According to PET-MAD-S 1.6 (machine-learned potential), SrCaNCl (R3m) has a bulk modulus of 55 GPa. According to DFT-r2SCAN, antifluorite Li2S (Fm-3m) has a bulk modulus of 42 GPa. As measured, Li2S (Fm-3m) has a bulk modulus of 41 GPa. At the DFT-HSE06 level, Na2YScSeS3 (Pm, no. 6) shows a bulk modulus of 49 GPa. At the EAM (force field) level, Ta2WMo6 (C2/m, no. 12) shows a bulk modulus of 259 GPa. According to DFT-PBEsol, TiNb4C4 (I4/m, no. 87) has a bulk modulus of 243 GPa. At the DFT-HSE06 level, Pd2B (I4/mcm, no. 140) (same cell size and shape as Co2B) shows a bulk modulus of 825 GPa. According to DFT-HSE06, Os3As2 (P-3m1, no. 164) has a bulk modulus of 252 GPa. According to r2SCAN+rVV10, BaTe2F10 (C2/c, no. 15) has a bulk modulus of 35 GPa. At the DFT-r2SCAN level, half-Heusler LiCdAs shows a bulk modulus of 52 GPa. At the DFT-r2SCAN level, Ti3Co2In (P4/mmm, no. 123) shows a bulk modulus of 130 GPa. At the DFT-PBEsol level, LaMnSi2 (Cmcm) shows a bulk modulus of 116 GPa. At the r2SCAN+rVV10 level, CsAgBr2 (P4/nmm, no. 129) shows a bulk modulus of 20 GPa. According to r2SCAN+rVV10, SrHg4TeS4 (C2) has a bulk modulus of 24 GPa. According to DFT-r2SCAN, HfTi2O6 (Pbcn, no. 60) has a bulk modulus of 174 GPa. At the DFT-r2SCAN level, Sr8Ru4WTeO24 (C2/m) shows a bulk modulus of 122 GPa. According to DFT-r2SCAN, CaLaAl2Si2 (C2/m) has a bulk modulus of 67 GPa. At the DFT-r2SCAN level, zincblende AlP shows a bulk modulus of 90 GPa. Experiment gives AlP (F-43m) a bulk modulus of 95 GPa. At the DFT-r2SCAN level, Y7Ni2Te2 (Imm2, no. 44) shows a bulk modulus of 62 GPa. At the DFT-r2SCAN level, MgRh6As4 (P-6m2, no. 187) shows a bulk modulus of 191 GPa. At the PET-OMat-S (machine-learned potential) level, KRuSe2 (R3m, no. 160) shows a bulk modulus of 51 GPa. At the DFT-r2SCAN level, SrPd4Sb2 (P4_2/mnm, no. 136) shows a bulk modulus of 107 GPa. At the r2SCAN+rVV10 level, Ge3SeS2 (P2_1/m, no. 11) shows a bulk modulus of 30 GPa. At the DFT-r2SCAN level, LaLuTeO6 (P2_12_12_1, no. 19) shows a bulk modulus of 118 GPa. At the HISS level, HfPdAgSn (F-43m) shows a bulk modulus of 142 GPa. At the DFT-PBEsol level, Sr3Hg2P4 (C2/m, no. 12) shows a bulk modulus of 55 GPa. According to SevenNet-0 (machine-learned potential), Sr3CaN2Br2 (R-3m, no. 166) has a bulk modulus of 47 GPa. At the DFT-r2SCAN level, tetragonal Ruddlesden-Popper Sr3Hf2O7 shows a bulk modulus of 146 GPa. According to DFT-r2SCAN, BaSrO2 (P4/mmm, no. 123) has a bulk modulus of 83 GPa. According to r2SCAN+U, Mg2TaWO6 (R3) has a bulk modulus of 186 GPa. At the r2SCAN+rVV10 level, Sb2O2(CO3) (Cm, no. 8) shows a bulk modulus of 33 GPa. At the DFT-r2SCAN level, Ba3Ca (Immm, no. 71) shows a bulk modulus of 10 GPa. At the DFT-r2SCAN level, ZrTiGe (P4/nmm, no. 129) shows a bulk modulus of 134 GPa.